Calculations on AgCuCdSiSe4 (I-4) with DFT-r2SCAN yield a highest lattice vibrational frequency of 414 cm^-1, a highest zone-centre LO frequency of 414 cm^-1, an average phonon frequency of 155 cm^-1, a Debye characteristic temperature from the first moment of the phonon spectrum of 298 K, a largest phonon band gap of 159 cm^-1 and a phonon zero-point energy EZP of 28.9 meV/atom. Calculations on In2ZnPt2PdTi3 (Amm2, no. 38) with DFT-r2SCAN yield a magnetization M of 0.00 μ_B/atom. Calculations on a magnesium-on-tungsten antisite defect in WMg3N4 (Pmn21, no. 31) with r²SCAN with HSE06 band edges yield a trap level Et − Ev (3+/2+) of 0.57 eV, a trap depth Ec − Et (3+/2+) of 4.25 eV, a trap level Et − Ev (2+/1+) of 1.57 eV, a trap depth Ec − Et (2+/1+) of 3.26 eV, a trap level Et − Ev (1-/2-) of 2.46 eV and a trap depth Ec − Et (1-/2-) of 2.36 eV. Calculations on a Cu4KAs2(10-11) slab (R-3m, no. 166) (terminated by As over Cu) with DFT-r2SCAN yield a vacuum work function of 4.03 eV. Calculations on monoclinic Bi2Rh with r²SCAN+rVV10 yield an atomic volume of 24.4 A^3/atom. In the lab, Bi2Rh (P21/c) shows a volume of 24.14 Å³/atom (diffraction). Calculations on Cr8InCd3S16 (R3m, no. 160) with DFT-r2SCAN yield a formation energy per atom of -0.99 eV atom⁻¹. Calculations on Ni2Rh2Zn3 (C2/m) with DFT-r2SCAN yield a C11 of 275 GPa, a C12 of 160 GPa, a C13 of 120 GPa, a C22 of 252 GPa, a C23 of 148 GPa and a C33 of 280 GPa. Calculations on Sr2CuSe3O9 (P-1, no. 2) with DFT-HSE06 yield a max abs(m) in Cu atomic spheres of 0.76 μ_B. With r²SCAN with HSE06 band edges, we obtain for tin-site germanium in half-Heusler SnCoTa (F-43m, no. 216) (growth conditions most conducive to defect formation) an E_form (EF at midgap) of 0.24 eV. With DFT-r2SCAN, we obtain for SnNi2Gd6 (Immm, no. 71) an electronic DOS at the Fermi energy of 0.60 per eV per atom. Calculations on the (110) surface of WCr3 (Fm-3m) (6.2 Å film) with DFT-PBEsol (remark: doubtful) yield a specific surface energy of 3.55 J m⁻². With DFT-r2SCAN, we obtain for SnGaZn2Ba (I4mm, no. 107) an electronic DOS at the Fermi energy of 0.33 per eV per atom. With DFT-r2SCAN, we obtain for Pt2SrBa2 (P4/mbm, no. 127) a size of the Sr NMR quadrupolar coupling CQ of 32.2 MHz and a Sr NQR frequency ν_NQR (highest line) of 5.37 MHz. With r²SCAN+rVV10, we obtain for a rocksalt CaSe(100) slab a surface χ (semilocal DFT) of 2.60 eV and a surface ionization potential (semilocal DFT) of 4.95 eV. In the lab, CaSe (Fm-3m) shows a surface electron affinity of 2.32 eV (temperature dependence of conductivity and thermionic emission). With r²SCAN+U, we obtain for Tl2Ni2O5 (P4/mmm) an absorptive part of the interband relative permittivity at 3 eV of 3.4 and an absorptive part of the interband relative permittivity at 5 eV of 4.4. With a search for surface states (r²SCAN), we obtain for ThCaN2 (R-3m, no. 166) a calculated energy depth to which empty surface states extend into the bandgap of 0.00 eV, a calculated intrusion of filled surface bands into the bulk gap of 0.14 eV and a calculated total in-gap energy width of surface states of 0.14 eV.